Computed values

Task: estimate the r2SCAN meta-GGA result for orthorhombic MnMoB2 (space group Amm2).
Answer: bulk modulus 256 GPa

Task: estimate the Stillinger-Weber (force field) result for HgCd<sub>4</sub>Se<sub>5</sub> (space group I-4).
Answer: bulk modulus 53 GPa

Task: estimate the r2SCAN meta-GGA result for Sc4Pt5Al (space group P4/mmm).
Answer: bulk modulus 159 GPa

Task: estimate the HSE06 hybrid DFT result for Ni<sub>2</sub>B (space group P6<sub>3</sub>/mmc).
Answer: bulk modulus 206 GPa
In experiments on Ni2B (I4/mcm), the bulk modulus is 236.8 GPa (powder, high-pressure X-ray diffraction).

Q: What does GGA-PBEsol give for NbTaCN (space group P3m1)?
A: The bulk modulus is 322 GPa.

Task: estimate the r2SCAN meta-GGA result for InZnMgBiO<sub>6</sub> (space group R3).
Answer: bulk modulus 156 GPa

Task: estimate the r2SCAN meta-GGA result for TiTa2O6 (space group P42/mnm).
Answer: bulk modulus 211 GPa

Task: estimate the r2SCAN meta-GGA result for TiMg<sub>2</sub>GeN<sub>4</sub> (space group Pmn2<sub>1</sub>).
Answer: bulk modulus 154 GPa